Calculations on Cs2LiAlCl6 in Fm-3m, No. 225 (pressure: 1.5 GPa) with r2SCAN+D4 yield an average volume per atom of 24.1 A^3/atom. Calculations on Ba4Mg3Cd in Im-3m with PET-OMat-S (machine-learned potential) yield an average volume per atom of 41.2 A^3/atom. With DFT (r2SCAN), we obtain for MgP<sub>2</sub>Pd<sub>11</sub> in No. 123 an average volume per atom of 15.0 A^3/atom. With DFT (PBEsol), we obtain for Ba<sub>2</sub>CaS<sub>4</sub>Sr in No. 10 (uniaxial [100] strain of +1.5%) an average volume per atom of 28.2 A^3/atom. With DFT (r2SCAN), we obtain for C<sub>2</sub>GaSiV<sub>4</sub> in No. 187 an average volume per atom of 11.5 A^3/atom. Calculations on AgNiPtW in No. 119 with DFT (LDA) yield an average volume per atom of 13.9 A^3/atom. Calculations on BaLuP2O8 in P-3m1 with vdW-DF-cx yield an average volume per atom of 15.6 A^3/atom. Calculations on Ti3SnN in Cmcm with hybrid DFT (HSE06) yield an average volume per atom of 14.7 A^3/atom. With MACE-MPA-0 (machine-learned potential), we obtain for Al<sub>4</sub>AuNiSr<sub>2</sub> in No. 38 ((001)-plane biaxial strain: -1%) an average volume per atom of 21.7 A^3/atom. Calculations on Ag<sub>5</sub>Hf in No. 123 with PET-OMat-S (machine-learned potential) yield an average volume per atom of 18.4 A^3/atom. Calculations on MoOsTa<sub>2</sub> in No. 225 ((111)-plane biaxial strain: +4.5%) with DFT (PBEsol) yield an average volume per atom of 16.8 A^3/atom. With r2SCAN+rVV10, we obtain for Rh<sub>2</sub>Sb<sub>4</sub>Sr<sub>3</sub> in No. 12 an average volume per atom of 26.8 A^3/atom. Calculations on Mg3Hg3Se4Te2 in P3m1 with DFT (r2SCAN) yield an average volume per atom of 30.1 A^3/atom. With r2SCAN+rVV10, we obtain for CoCsSe<sub>3</sub>Zr in No. 11 an average volume per atom of 27.2 A^3/atom. With PET-MAD-S 1.6 (machine-learned potential), we obtain for InNbO4 in P2/c an average volume per atom of 12.1 A^3/atom. Experimentally, InNbO4 (P2/c) has a volume of 11.96 Å³/atom (diffraction). With DFT (r2SCAN), we obtain for BaSrZn5 in Pnma an average volume per atom of 23.1 A^3/atom. With DFT (r2SCAN), we obtain for CrMn<sub>3</sub>Pt<sub>12</sub> in No. 123 an average volume per atom of 14.9 A^3/atom. Calculations on BaCl<sub>6</sub>CrNa in No. 149 with r2SCAN+U+rVV10 yield an average volume per atom of 27.5 A^3/atom. Calculations on CoMn in No. 221 with DFT (r2SCAN) yield an average volume per atom of 11.5 A^3/atom. Calculations on AgLa<sub>2</sub>S<sub>4</sub>Tl in No. 63 with r2SCAN+rVV10 yield an average volume per atom of 26.6 A^3/atom. Calculations on La4PtGa12 in Im-3m with DFT (r2SCAN) yield an average volume per atom of 20.6 A^3/atom. Calculations on FeNbF6 in Fm-3m (at 4.5 GPa) with DFT (r2SCAN) yield an average volume per atom of 15.3 A^3/atom. Experimentally, FeNbF6 (R-3) at ambient pressure has a volume of 14.92 Å³/atom (diffraction). Calculations on PRbZn in No. 194 with optB88-vdW yield an average volume per atom of 26.7 A^3/atom. With r2SCAN+rVV10, we obtain for a random solid solution of Cr<sub>0.125</sub>Cd<sub>0.875</sub>Se in No. 186 an average volume per atom of 27.8 A^3/atom.